DFT results

| Formula | Symmetry | System | Functional | Remark | Result | measured |
|---|---|---|---|---|---|---|
| La2CuFeO6 | R-3 | - | r²SCAN+U | - | mean net atomic charge of La from Bader analysis 2.16 e; mean net atomic charge of Cu from Bader analysis 1.36 e; mean net atomic charge of Fe from Bader analysis 1.90 e; mean net atomic charge of O from Bader analysis -1.26 e | - |
| SrNi2S3 | P41212 | - | r²SCAN | - | bulk modulus K 60 GPa | - |
| α-germanium selenide | Pnma | using the r2SCAN-rVV10 relaxed structure | HSE | - | calculated band gap 1.35 eV | band gap = 1.14 eV (orthorhombic, single crystal) |
| YMg3In2 | C2/m | - | r²SCAN | - | bulk modulus K 50 GPa | - |
| BaMg4In2 | R-3m | - | r²SCAN | - | formation enthalpy -0.28 eV/atom | - |
| vanadium(III) oxyfluoride | P2_1/c | - | r²SCAN+U | - | saturation magnetization 0.71 T | - |
| YCrAl5 | P4/mmm | - | r²SCAN | metallic, and in good metals electrons carry most of the heat | B/G 1.27; longitudinal elastic wave velocity (v_l) 6.85 km s⁻¹; shear-wave speed c_s 4.25 km s⁻¹; average sound velocity 4.68 km s⁻¹; Debye temperature 526 K; κ_L,min 1.2 W/(m·K) | - |
| Cs3CeHo2Te6 | C2/m | neutral Ho vacancy, Ho-rich growth conditions | r²SCAN+rVV10 | - | formation energy E_f 6.25 eV | - |
| Lu3Al5O12 | Ia-3d | interstitial H | HSE | - | (+/−) level relative to the valence band maximum 4.43 eV; (+/−) level's depth below the conduction band minimum 2.20 eV | - |
| Hf3Pd2CuZn3 | P-62m | - | r²SCAN | metallic, and in good metals electrons carry most of the heat | B/G 2.93; longitudinal elastic wave velocity (v_l) 4.32 km s⁻¹; shear-wave speed c_s 2.09 km s⁻¹; average sound velocity 2.35 km s⁻¹; Debye temperature 275 K; κ_L,min 0.73 W/(m·K) | - |
| Ca5Ga6O14 | Cmc2_1 | (010) surface, top layer 2 O (out of CaO2), then O, a half layer of Ga, Ca (out of CaO2) and 2 O, from the bulk band edges | r²SCAN | - | surface electron affinity 2.73 eV | - |
| ZrS(001) (P4/nmm) on top of Li(100) (Im-3m) | - | - | r²SCAN+rVV10 | - | W_sep 0.849 J/m²; shortest nearest-neighbor distance across the interface 2.49 Å; contact potential across the interface 0.423 eV | - |
| Lu4Zr3O12 | P1 | - | r²SCAN | - | average self-force constant of Lu 251 N/m; average self-force constant of Zr 337 N/m; average self-force constant of O 197 N/m | - |
| Ti6Ge2As | P-62m | - | r²SCAN | - | ρλ along the worst axis 59.0 ×10⁻¹⁶ Ω m² | - |
| Ca3Ni2Zn2As4 | P-3m1 | - | r²SCAN | - | Ca-3d N(E_F) per eV per Ca atom 0.15; Ni-3d N(E_F) per eV per Ni atom 1.11; Zn-3d N(E_F) per eV per Zn atom 0.004; As-4s N(E_F) per eV per As atom 0.008; As-4p N(E_F) per eV per As atom 0.29 | - |
| BaPd2GaAl2 | Cmcm | - | r²SCAN | - | zz component of the Al electric-field-gradient tensor in its principal axis system -2.63 ×10²¹ V/m²; EFG asymmetry (Al) 0.91; magnitude of e²qQ/h at the Al site 9.33 MHz; highest-frequency Al NQR line 2.51 MHz | - |
| InAsS4 | I-4 | evaluated at temperature T = 600 K | r²SCAN+rVV10 | - | lattice heat conductivity 1.2 W/(m·K); isotopically pure lattice thermal conductivity 1.2 W/(m·K); lattice thermal conductivity at a grain size of 100 nm 0.97 W/(m·K); lattice component of thermal diffusivity 0.76 mm²/s; volumetric heat capacity at constant volume 1.59 MJ/(m³ K); heat-capacity-weighted relative anharmonic linewidth (% of phonon frequency) 3.5 | - |
| CdZnTe2 | P-4m2 | Te-on-Cd antisite, growth conditions giving the lowest defect formation energy | r²SCAN+rVV10 with HSE06 band edges | - | E_form (E_F at midgap) 1.56 eV | - |
| Zr3PdPtAuZn3 | P-6 | - | r²SCAN | - | Re ε_r at 633 nm wavelength -1.9; Im(ε) at 633 nm 30 | - |
| KAgTe | P6_3/mmc | - | r²SCAN+rVV10 | - | number of 3p electrons per potassium atom in filled states 6.0; occupied K 3p band centre relative to the VBM -14.28 eV; number of 4d electrons per silver atom in filled states 9.9; occupied Ag 4d band centre relative to the VBM -4.32 eV; number of 5s electrons per tellurium atom in filled states 1.8; occupied Te 5s band centre relative to the VBM -10.98 eV | - |
| glassy aluminum hafnium strontium silicon oxynitride (Hf/(Al+Hf+Sr+Si) = 0.27, Sr/(Al+Hf+Sr+Si) = 0.27, Si/(Al+Hf+Sr+Si) = 0.17, N/(N+O) = 0.19) | - | - | r²SCAN+rVV10 | a learned potential made the glass | mass density ρ_m 5.280 g cm⁻³; tensile modulus 101.502 GPa; mean number of nearest neighbours around a cation 5.266; average distance between bonded atoms 2.151 Å; formation energy per atom -2.965 eV/atom | - |
| Na2Mg2P3O9N | P2_13 | evaluated at temperature T = 300 K | r²SCAN | - | frequency below which phonons contribute 50% of κ_L in 100 nm grains 56 cm^-1; frequency below which phonons contribute 90% of κ_L in 100 nm grains 159 cm^-1 | - |
| BaRhO2 | Cmcm | - | r²SCAN | - | Ba-5d N(E_F) per eV per Ba atom 0.027; Rh-4d N(E_F) per eV per Rh atom 0.55; O-2p N(E_F) per eV per O atom 0.14 | - |
| K3Ag3As2 | R-3m | - | r²SCAN+rVV10 | - | mean net atomic charge of K from Bader analysis 0.77 e; mean net atomic charge of Ag from Bader analysis -0.14 e; mean net atomic charge of As from Bader analysis -0.95 e | - |